cubic RuTe2: calculated and measured properties

### Heat capacity at 300 K
| source | value | notes |
|---|---|---|
| LDA | 71.31 J/(K mol RuTe2) | calculated |
| r²SCAN | 71.64 J/(K mol RuTe2) | calculated |
| PET-OMAD-S (machine-learned potential) | 71.55 J/(K mol RuTe2) | calculated |
| r2SCAN, quasi-harmonic to first order, at constant pressure, with the electrons' part, if any | 71.7 J/(K mol RuTe2) | calculated |
| PBEsol | 71.25 J/(K mol RuTe2) | calculated |
| expt. | 72.42 J/(mol K) | heat capacity, powder, 298.15 K, adiabatic calorimetry |

### Entropy at 300 K
| source | value | notes |
|---|---|---|
| PET-OMAD-S (machine-learned potential) | 99.63 J/(K mol RuTe2) | calculated |
| LDA | 95.88 J/(K mol RuTe2) | calculated |
| PBEsol | 96.54 J/(K mol RuTe2) | calculated |
| r²SCAN | 97.74 J/(K mol RuTe2) | calculated |
| expt. | 94.95 J/(mol K) | standard entropy, powder, 298.15 K, adiabatic calorimetry |